{"formula": "Al3Pd4", "sg": "R-3, no. 148", "xc": "r2SCAN", "energy above the ground-state hull [meV per atom]": 51, "cohesive energy [eV atom⁻¹]": 4.72, "density of states at the Fermi energy [per eV per atom]": 0.35, "Sommerfeld constant without mass enhancement [mJ/(mol K²)]": 5.88, "ρ [g/cm³]": 8.40}
{"formula": "post-perovskite GeMgO3", "experimental value": "GeMgO3 (R-3): linear thermal expansion coefficient = 7.77 10⁻⁶/K (333 K, X-ray powder diffraction); GeMgO3 (phase not stated): standard entropy = 70.5 J/(mol K) (298 K)", "xc": "PBEsol", "softest optical mode frequency at q = 0 (negative if unstable) [cm^-1]": 120.6, "orientation-averaged linear thermal expansion coefficient αL(300 K) [ppm/°C]": 11.95, "Grüneisen constant γ at 300 K": 1.908, "constant-pressure heat capacity at 300 K [J/(mol K)]": 93.75, "standard entropy at 298.15 K [J/(mol K)]": 79.20}
{"formula": "HoS2Tl", "sg": "R-3m, no. 166", "xc": "r2SCAN+rVV10", "vibrational contribution to the entropy at 50 K [J/(mol K)]": 31.6, "vibrational contribution to the entropy at 100 K [J/(mol K)]": 68.8, "vibrational contribution to the entropy at 200 K [J/(mol K)]": 123.6, "vibrational contribution to the entropy at 298 K [J/(mol K)]": 160.4, "vibrational contribution to the entropy at 600 K [J/(mol K)]": 228.0, "vibrational contribution to the entropy at 1000 K [J/(mol K)]": 278.8}
{"formula": "Hg3S2Te", "sg": "Cc, no. 9", "xc": "r2SCAN+rVV10", "energy above the ground-state hull [meV per atom]": 43, "cohesive energy [eV atom⁻¹]": 1.99, "density of states at the Fermi energy [per eV per atom]": 0.005, "Sommerfeld constant without mass enhancement [mJ/(mol K²)]": 0.066, "ρ [g/cm³]": 7.75, "energy of formation including the spin-orbit interaction [eV atom⁻¹]": -0.185}
{"formula": "CHfNNb", "sg": "P4/mmm, no. 123", "xc": "r2SCAN", "softest optical mode frequency at q = 0 (negative if unstable) [cm^-1]": 171.4, "orientation-averaged linear thermal expansion coefficient αL(300 K) [ppm/°C]": 6.189, "linear thermal expansion coefficient perpendicular to the c axis at 300 K [ppm/°C]": 6.125, "linear thermal expansion coefficient parallel to the c axis at 300 K [ppm/°C]": 6.318, "Grüneisen constant γ at 300 K": 1.936, "constant-pressure heat capacity at 300 K [J/(mol K)]": 78.72}
{"formula": "CuSb4U2", "sg": "P-4m2, no. 115", "xc": "r2SCAN", "energy above the ground-state hull [meV per atom]": 0.0, "cohesive energy [eV atom⁻¹]": 4.11, "density of states at the Fermi energy [per eV per atom]": 0.56, "Sommerfeld constant without mass enhancement [mJ/(mol K²)]": 9.24, "ρ [g/cm³]": 9.49, "energy of formation including the spin-orbit interaction [eV atom⁻¹]": -0.528}
{"formula": "Mg3Sr", "sg": "Fm-3m, no. 225", "xc": "r2SCAN", "energy above the ground-state hull [meV per atom]": 77, "cohesive energy [eV atom⁻¹]": 1.75, "density of states at the Fermi energy [per eV per atom]": 0.54, "Sommerfeld constant without mass enhancement [mJ/(mol K²)]": 5.12, "ρ [g/cm³]": 2.35}
{"formula": "AlPt3Zn2Zr3", "sg": "Amm2, no. 38", "xc": "r2SCAN", "energy above the ground-state hull [meV per atom]": 3, "cohesive energy [eV atom⁻¹]": 5.50, "density of states at the Fermi energy [per eV per atom]": 0.54, "Sommerfeld constant without mass enhancement [mJ/(mol K²)]": 11.43, "ρ [g/cm³]": 10.72, "energy of formation including the spin-orbit interaction [eV atom⁻¹]": -0.987}
{"formula": "Al5GdNi2", "sg": "C2/m, no. 12", "xc": "PBEsol+DMFT", "remark": "doubtful: differences from other cells or methods may come from unequal k-meshes, smearings or other settings", "electronic heat capacity coefficient [mJ/(mol K²)]": 6.344}
{"formula": "CoCuTi", "sg": "I4mm, no. 107", "xc": "PBEsol+DMFT", "electronic heat capacity coefficient [mJ/(mol K²)]": 10.626}
{"formula": "Hf2Nb4In3C3", "sg": "C2/c", "xc": "r2SCAN", "energy above the ground-state hull [meV per atom]": 0.0, "cohesive energy [eV atom⁻¹]": 6.34, "density of states at the Fermi energy [per eV per atom]": 0.32, "Sommerfeld constant without mass enhancement [mJ/(mol K²)]": 9.1, "ρ [g/cm³]": 9.43, "energy of formation including the spin-orbit interaction [eV atom⁻¹]": -0.636}
{"formula": "CoRe2Sn3", "sg": "Cmmm, no. 65", "case": "fixed Mn2CoSn3 cell", "xc": "PBEsol+DMFT", "electronic heat capacity coefficient [mJ/(mol K²)]": 21.516}
{"formula": "CoTaTe4", "sg": "Pmn21, no. 31", "xc": "r2SCAN+rVV10", "energy above the ground-state hull [meV per atom]": 9, "cohesive energy [eV atom⁻¹]": 4.19, "density of states at the Fermi energy [per eV per atom]": 0.14, "Sommerfeld constant without mass enhancement [mJ/(mol K²)]": 1.98, "ρ [g/cm³]": 8.14, "energy of formation including the spin-orbit interaction [eV atom⁻¹]": -0.298}
{"formula": "Cr2V", "sg": "I4/mmm, no. 139", "xc": "PBEsol+DMFT", "electronic heat capacity coefficient [mJ/(mol K²)]": 3.795}
{"formula": "ClI7Sc3", "sg": "Cm, no. 8", "xc": "r2SCAN+rVV10", "energy above the ground-state hull [meV per atom]": 29, "cohesive energy [eV atom⁻¹]": 3.70, "density of states at the Fermi energy [per eV per atom]": 0.38, "Sommerfeld constant without mass enhancement [mJ/(mol K²)]": 9.8, "ρ [g/cm³]": 4.56, "energy of formation including the spin-orbit interaction [eV atom⁻¹]": -1.491}
{"formula": "Al5Fe2Zr", "sg": "Cmme, no. 67", "xc": "r2SCAN", "energy above the ground-state hull [meV per atom]": 67, "cohesive energy [eV atom⁻¹]": 4.48, "density of states at the Fermi energy [per eV per atom]": 0.50, "Sommerfeld constant without mass enhancement [mJ/(mol K²)]": 9.36, "ρ [g/cm³]": 4.70}
{"formula": "Mo2WAl3O12", "sg": "C2/m", "xc": "PBEsol+DMFT", "electronic heat capacity coefficient [mJ/(mol K²)]": 25.54}
{"formula": "Ti4AuC2Bi", "sg": "P-6m2", "xc": "r2SCAN", "energy above the ground-state hull [meV per atom]": 77, "cohesive energy [eV atom⁻¹]": 5.60, "density of states at the Fermi energy [per eV per atom]": 0.60, "Sommerfeld constant without mass enhancement [mJ/(mol K²)]": 11.28, "ρ [g/cm³]": 8.69, "energy of formation including the spin-orbit interaction [eV atom⁻¹]": -0.640}
{"formula": "CLa2NNi4Sb2", "sg": "C2/m, no. 12", "case": "ε_[010] = -1.5%, uniaxial", "xc": "PBEsol+DMFT", "electronic heat capacity coefficient [mJ/(mol K²)]": 20.64}
{"formula": "LaRu2Ge2", "sg": "I4/mmm", "xc": "PBEsol+DMFT", "electronic heat capacity coefficient [mJ/(mol K²)]": 5.425}
{"formula": "MoTaV14", "sg": "Cmmm, no. 65", "xc": "r2SCAN", "energy above the ground-state hull [meV per atom]": 51, "cohesive energy [eV atom⁻¹]": 4.95, "density of states at the Fermi energy [per eV per atom]": 1.27, "Sommerfeld constant without mass enhancement [mJ/(mol K²)]": 48.0, "ρ [g/cm³]": 7.40, "energy of formation including the spin-orbit interaction [eV atom⁻¹]": -0.010}
{"formula": "O12PoTl6", "sg": "R-3, no. 148", "xc": "r2SCAN", "energy above the ground-state hull [meV per atom]": 13, "cohesive energy [eV atom⁻¹]": 3.34, "density of states at the Fermi energy [per eV per atom]": 0.03, "Sommerfeld constant without mass enhancement [mJ/(mol K²)]": 1.3, "ρ [g/cm³]": 10.16, "energy of formation including the spin-orbit interaction [eV atom⁻¹]": -0.708}
{"formula": "YSnF7", "sg": "P21/c", "xc": "r2SCAN", "Cv (T = 50 K) [J/(mol K)]": 37.8, "Cv (T = 100 K) [J/(mol K)]": 96.3, "Cv (T = 200 K) [J/(mol K)]": 160.2, "Cv (T = 298 K) [J/(mol K)]": 188.1, "Cv (T = 600 K) [J/(mol K)]": 213.3, "Cv (T = 1000 K) [J/(mol K)]": 220.5}
{"formula": "CoPaS3Tl", "sg": "Cmcm, no. 63", "xc": "r2SCAN", "vibrational contribution to the entropy at 50 K [J/(mol K)]": 46.8, "vibrational contribution to the entropy at 100 K [J/(mol K)]": 98.4, "vibrational contribution to the entropy at 200 K [J/(mol K)]": 177.0, "vibrational contribution to the entropy at 298 K [J/(mol K)]": 231.0, "vibrational contribution to the entropy at 600 K [J/(mol K)]": 331.8, "vibrational contribution to the entropy at 1000 K [J/(mol K)]": 407.4}